Computed values

| formula | symmetry | system | method | remark | result | measured |
|---|---|---|---|---|---|---|
| Hf7SiO16 | No. 1 | - | r2SCAN | - | electron mass (at 4° from b) 3.4 m_e; electron mass (normal to the ab plane) 6.3 m_e; electron mass (along a) 8.7 m_e | - |
| Ca3MgGa2 | No. 123 | - | r2SCAN | - | resistivity times mean free path along worst axis 16.5 ×10⁻¹⁶ Ω m² | - |
| ZrPtAl2 | Cmcm | - | r2SCAN | - | reflectance (450 nm) 49 %; reflectance (550 nm) 55 %; reflectance (633 nm) 55 %; reflectance (650 nm) 55 % | - |
| L21 MnCo2Al | - | +0.75% biaxial strain in the (001) plane | LDA | - | magnetic moment 1.00 μB/atom | unstrained MnCo2Al (Fm-3m): saturation moment per atom = 0.99 μB (polycrystal, 5 K, SQUID magnetometry) |
| Ti6Sn2C | No. 225 | - | r2SCAN | - | wavelength (dip in reflectance) 410 nm; reflectance (dip in reflectance) 40 % | - |
| Cu2MnSiTe4 | I-42m | - | r²SCAN+rVV10 | - | energy above hull 23 meV/atom; cohesive energy 3.52 eV/atom; density 5.57 g/cm³; formation energy with spin-orbit coupling -0.195 eV/atom | - |
| C12H17AlK4O18 | No. 2 | - | r²SCAN+rVV10 | - | formation energy -1.15 eV/atom | - |
| Mg(10-11)/MnO2(110) interface | - | - | r²SCAN+rVV10 | - | shortest distance across 1.92 Å; interface dipole -2.91 eV | - |
| La6CoGa2 | No. 189 | - | r2SCAN | - | unscreened plasma energy of free electrons 2.41 eV; least unscreened plasma energy over polarisations 1.99 eV; lowest plasmon 10.82 eV; plasmonic quality −ε1/ε2 at 633 nm 0.35; sunlight absorbed by an opaque piece 33 %; daylight through a 10 nm film 20 % | - |
| SrGeO4H2 | I-42d | - | r2SCAN | - | electron mass (in the ab plane) 0.43 m_e; electron mass (along c) 0.46 m_e | - |
| KNa2ScI6 | R3 | - | r²SCAN+rVV10 | - | electrons per atom (filled shells, K 3p) 6.0; band centre from the valence band top (filled shells, K 3p) -12.64 eV; electrons per atom (filled shells, Sc 3d) 1.6; electrons per atom (filled shells, I 5p) 5.5; band centre from the valence band top (filled shells, I 5p) -1.12 eV | - |
| Al7P2As5 | No. 119 | beryllium at the aluminum position (Be_Al) (site 2 of 4), 1 in 14 | r²SCAN+D3(BJ)-ATM+SOC | doubtful: it includes the strain energy of another functional's geometry | substitution energy 1.69 eV | - |
| ScZr6N8 | No. 225 | - | r2SCAN | - | vibrational free energy (50 K) 66 meV/atom; vibrational free energy (100 K) 65 meV/atom; vibrational free energy (200 K) 58 meV/atom; vibrational free energy (298 K) 43 meV/atom; vibrational free energy (600 K) -38 meV/atom; vibrational free energy (1000 K) -201 meV/atom | - |
| VCrMnGa | No. 216 | - | r2SCAN | - | nearest neighbours (Cr–Ga) 2.57 Å; nearest neighbours (V–Cr) 2.57 Å; nearest neighbours (V–Mn) 2.57 Å | - |
| NiPd2O2(SeO4) | No. 15 | - | r²SCAN+U shifted to the HSE06 gap | - | theoretical onset above band gap 0.03 eV; onset of direct absorption at 10 per μm 1.39 eV; efficiency of an ideal solar cell 0.5 μm thick by direct absorption 29.3 % | - |
| SrScIn4O8 | R3m | - | r2SCAN | - | colour CIELAB (L*) 31; colour CIELAB (a*) -4; colour CIELAB (b*) -14; colour CIELAB (C*) 14 | - |
| Cu2GeS3 | Fdd2 | - | r²SCAN shifted to the HSE06 gap | - | refractive index at long wavelengths 3.08; electronic permittivity 9.47; refractive index at 589 nm 3.50; birefringence at long wavelengths 0.007; birefringence at 589 nm 0.313; onset of direct absorption at 1 per μm 1.13 eV | - |
| Y2MnGe2 | No. 12 | - | r2SCAN | - | states at the Fermi level per eV per atom of its element (Y 4d) 0.20; states at the Fermi level per eV per atom of its element (Mn 3d) 0.13; states at the Fermi level per eV per atom of its element (Ge 4s) 0.006; states at the Fermi level per eV per atom of its element (Ge 4p) 0.066 | - |
| Li2Sn2BrCl5 | No. 1 | - | r2SCAN | doubtful | hole mass (harmonic mean over directions) 2.734 m_e | - |
| CaCe3P4 | No. 65 | - | r2SCAN | - | reflectance (450 nm) 37 %; reflectance (550 nm) 38 %; reflectance (633 nm) 41 %; reflectance (650 nm) 40 % | - |
| Ba2Mn(OH)6 | No. 14 | - | r²SCAN+U | - | highest phonon frequency 3736 cm-1; highest longitudinal phonon frequency at gamma 3736 cm-1; mean phonon frequency 803 cm-1; Debye temperature of the mean phonon frequency 1541 K; widest phonon gap 2729 cm-1; zero point energy 149.4 meV/atom | - |
| Y3Au4Al4 | No. 71 | - | r2SCAN | - | formation energy -0.75 eV/atom | - |
| LaBi3Te6 | No. 11 | - | HSE06 | - | theoretical least direct gap 1.14 eV | - |
| La2Ni5Cu5 | No. 47 | - | r2SCAN | - | states at the Fermi level per eV per atom of its element (La 5d) 0.42; states at the Fermi level per eV per atom of its element (La 4f) 0.044; states at the Fermi level per eV per atom of its element (Ni 3d) 0.36; states at the Fermi level per eV per atom of its element (Cu 3d) 0.084 | - |
| Ag2In2TeSe3 | No. 5 | - | r2SCAN | - | band gap's slope at 300 K (by vibrations at a fixed lattice) 0.06 meV/K; band gap's zero point shift (by vibrations at a fixed lattice) -24 meV; band gap's shift at 300 K (by vibrations at a fixed lattice) 4 meV | - |
| a-In0.56Si0.25Sn0.11Zn0.08O1.64 | - | - | r²SCAN+rVV10 | a learned potential made the glass | harmonic heat capacity (100 K) 0.182 J/(g K); harmonic heat capacity (150 K) 0.264 J/(g K); harmonic heat capacity (200 K) 0.329 J/(g K); harmonic heat capacity (250 K) 0.378 J/(g K); harmonic heat capacity (300 K) 0.415 J/(g K); harmonic heat capacity (400 K) 0.466 J/(g K) | - |
| Zr3AlB4 | Pmmm | - | r2SCAN | - | reflectance (450 nm) 49 %; reflectance (550 nm) 49 %; reflectance (633 nm) 49 %; reflectance (650 nm) 49 % | - |
| Ag2RuBr6 | No. 225 | - | PBEsol | not the ground state | lowest optical phonon at the zone centre (negative if imaginary) -97.70 cm⁻¹ | - |
| Ti5Si3(10-10)/Ca2Si(011) interface | - | - | r²SCAN+rVV10 | this method failed a lab check: work of separation | work of separation 2.21 J/m² | - |
| Hg2PBrCl | No. 12 | chlorine vacancy (V_Cl), in equilibrium with the phases into which the crystal would decompose | r²SCAN+rVV10 with HSE06 band edges | - | formation energy with Fermi level at valence band top (charge +1) -1.07 eV; formation energy with Fermi level at valence band top (charge -1) 2.18 eV | - |
| RhPdAs | P4/nmm | - | r2SCAN | - | shear modulus 43.2 GPa; Young's modulus 119 GPa; Poisson ratio 0.38; density 10.1 g/cm³; hydrostatic bulk modulus 165 GPa; universal anisotropy index 1.9 | - |
| Ta4WRh | P4/mmm | - | r2SCAN | - | unscreened plasma energy of free electrons 5.36 eV; least unscreened plasma energy over polarisations 4.29 eV; lowest plasmon 22.61 eV; plasmonic quality −ε1/ε2 at 633 nm 0.27; sunlight absorbed by an opaque piece 36 %; daylight through a 10 nm film 19 % | - |